1. monoclinic ZnY2O4 in C2/m, monoclinic, zinc-on-yttrium antisite defect (Zn_Y), 4i Wyckoff site with reduced coordinates (0.11, 0, 0.45): r2SCAN with HSE06 band edges unpaired electrons (charge +1) 0.00, unpaired electrons (charge 0) 1, unpaired electrons (charge -1) 0.00
2. triclinic CuS2Cl6 in P-1, triclinic: r2SCAN+rVV10 net moment 0.0 μB per atom
3. monoclinic nickel tungstate in P2/c, monoclinic, aluminum on the tungsten site (Al_W), x_Al = 25%: M06-2X (remark: not the ground state; doubtful) calculated widest gap near the Fermi level 4.093 eV [experimental value: undoped NiWO4 (monoclinic wolframite, P2/c): band gap 3.0 eV (powder, 300 K, optical absorption)]
4. tetragonal Pd2CaGe2 in I4/mmm, tetragonal, neutral missing germanium atom (v_Ge), Ge-rich regime: r2SCAN unrelaxed formation energy 1.86 eV, change of net moment 0.0 μB
5. tetragonal TlCs2Cl5 in I4mm, tetragonal, (100) facet, 15.4 Å thick film: PBEsol surface energy 0.1 J/m²
6. C14H6CaCuN2O8 in P21/c: r2SCAN+rVV10 quadrupole coupling size (Cu) 24.5 MHz, highest NQR line (Cu) 13.6 MHz, field gradient Vzz (N) -5.67 ×10²¹ V/m², field gradient's asymmetry (N) 0.09, quadrupole coupling size (N) 2.80 MHz, highest NQR line (N) 2.17 MHz
7. tetragonal PtCo2 in I41/amd, tetragonal: r2SCAN states at the Fermi level 0.80 per eV per atom
8. Heusler Cu2ZrAl in Fm-3m: r2SCAN highest mode slope 3.6 cm-1/GPa, highest mode Gruneisen parameter 1.88, least Gruneisen parameter of modes from 50 cm-1 1.88, bulk modulus 141 GPa